Calculated properties

[rMS-RPBEl] Be3N2 in P63/mmc, +3% biaxial strain in the (0001) plane: volume = 7.3 Å³/atom [measured: unstrained Be3N2 (Ia-3): volume = 6.75 Å³/atom (diffraction)]
[r2SCAN+rVV10] hexagonal MoC(10-11) on orthorhombic Sb2S3(100) (remark: this method failed a lab check: work of separation): work of separation = 1.74 J/m²
[MACE-MPA-0 (machine-learned potential)] Li3AuS2 (lithium gold sulfide) in R32: elastic constant C11 = 37.86 GPa, elastic constant C12 = 24.87 GPa, elastic constant C13 = 15.53 GPa, elastic constant C33 = 27.57 GPa, elastic constant C44 = -3.18 GPa
[DFT-r2SCAN] intermetallic YNi6Pd6 in Immm: site moments (Y) = -0.06 μB
[DFT-r2SCAN] BaCa7 in Fm-3m: plasma frequency = 1.71 eV, rms Fermi velocity = 2.44 ×10⁵ m/s, resistivity times mean free path = 45.3 ×10⁻¹⁶ Ω m²
[r2SCAN+rVV10 shifted to the HSE06 gap] C20H20MnN2O8 in P-1: calculated onset above band gap = 1.71 eV, onset of direct absorption at 10 per μm = 5.15 eV, direct absorption at 589 nm = 0.00 per μm, efficiency of an ideal solar cell 0.5 μm thick by direct absorption = 3.0 %
[HSE06 with spin–orbit coupling] BaAg2GeTe3S in P1: undoped Seebeck coefficient (best conducting, 300 K) = 62 μV/K, undoped Seebeck coefficient (best conducting, 600 K) = 35 μV/K, undoped Seebeck coefficient (best conducting, 900 K) = 18 μV/K, undoped Seebeck coefficient (second, 300 K) = -120 μV/K, undoped Seebeck coefficient (second, 600 K) = -62 μV/K, undoped Seebeck coefficient (second, 900 K) = -50 μV/K
[DFT-HSE06] zinc-blende CdTe in F-43m, Na on Cd's site next to a vacancy of Cd: transition level above valence band (0/-1) = 0.14 eV, transition level below conduction band (0/-1) = 1.38 eV, transition level above valence band (-1/-3) = 1.11 eV, transition level below conduction band (-1/-3) = 0.40 eV
[HSE06 with spin–orbit coupling] intermetallic BaSrMgBi2 in Cmc2_1: undoped conductivity over relaxation time (a, 300 K) = 0.0025 ×10¹⁸ per Ω m s, undoped conductivity over relaxation time (a, 600 K) = 0.17 ×10¹⁸ per Ω m s, undoped conductivity over relaxation time (a, 900 K) = 0.96 ×10¹⁸ per Ω m s, undoped conductivity over relaxation time (b, 600 K) = 0.065 ×10¹⁸ per Ω m s, undoped conductivity over relaxation time (b, 900 K) = 0.33 ×10¹⁸ per Ω m s
[r2SCAN+rVV10] ordered In0.875Al0.125P in F-43m, point defect V_P^×, Wyckoff position 16e at (0.88, 0.88, 0.88), P-rich limit: formation energy = 2.93 eV
[DFT-r2SCAN] CaSnS3 in Pnma: lowest optical phonon at the zone centre (negative if imaginary) = -43.47 cm⁻¹
[DFT-r2SCAN] intermetallic Ti5Zn2Ga in I4/mmm: shear modulus = 65.1 GPa, Young's modulus = 164 GPa, Poisson ratio = 0.26, density = 5.76 g/cm³, hydrostatic bulk modulus = 115 GPa, universal anisotropy index = 1.2
[DFT-PBEsol] intermetallic In8SnPb in C2/m (remark: without LO-TO splitting): highest zone-center phonon = 113 cm-1
[DFT-r2SCAN] Sc3Rh4Si4 (scandium rhodium silicide) in Immm: states at the Fermi level per eV per atom of its element (Sc 3d) = 0.46, states at the Fermi level per eV per atom of its element (Rh 4d) = 0.44, states at the Fermi level per eV per atom of its element (Si 3p) = 0.30
[DFT-r2SCAN] InTiNbO6 (indium titanium niobium oxide) in P-31c: elastic constant (C11) = 355 GPa, elastic constant (C12) = 160 GPa, elastic constant (C13) = 118 GPa, elastic constant (C33) = 217 GPa, elastic constant (C44) = 79.8 GPa, elastic constant (C15) = 4.9 GPa
[r2SCAN+rVV10] K2GaSb2 (potassium gallium antimonide) in Pnma: distance to the next valence band = 0.00 eV
[DFT-r2SCAN] K2PbGeO4 in Pmn21: electron mass (along a) = 0.66 m_e, electron mass (along b) = 0.79 m_e, electron mass (along c) = 0.98 m_e
[r2SCAN+U] ordered K0.25Li0.75MnF3 in Im-3: field gradient's asymmetry (Mn) = 0.00, quadrupole coupling size (Mn) = 7.91 MHz, highest NQR line (Mn) = 2.37 MHz, field gradient Vzz (F) = 5.01 ×10²¹ V/m², field gradient's asymmetry (F) = 0.66
[r2SCAN with HSE06 band edges] Mg2PN3 in Cmc21, Mg vacancy, in the growth that favours it most (remark: further charges may be stable): formation energy with Fermi level in mid gap = 1.52 eV
[DFT-HSE06] NaCaIrH6 (sodium calcium iridium hydride) in P4/nmm, +1.6% biaxial strain in (001), no Poisson relaxation: calculated band gap = 4.77 eV
[DFT-r2SCAN] Sm2NiMnO6 (samarium nickel manganese oxide) in P2_1/c: bulk modulus = 189 GPa
[DFT-r2SCAN] ScNbC2 in P63/mmc: mean Bader basin volume (Sc) = 9.0 Å³, mean Bader basin volume (Nb) = 11.5 Å³, mean Bader basin volume (C) = 13.3 Å³
[DFT-r2SCAN] K2Cu2HfSe4 (potassium copper hafnium selenide) in C2/m: energy above hull = 1 meV/atom, cohesive energy = 4.03 eV/atom, density = 5.56 g/cm³, formation energy with spin-orbit coupling = -1.144 eV/atom
[DFT-r2SCAN] PtBiSb (platinum bismuth antimonide) in P2_13: permittivity at 633 nm (ε1) = 4.8, permittivity at 633 nm (ε2) = 36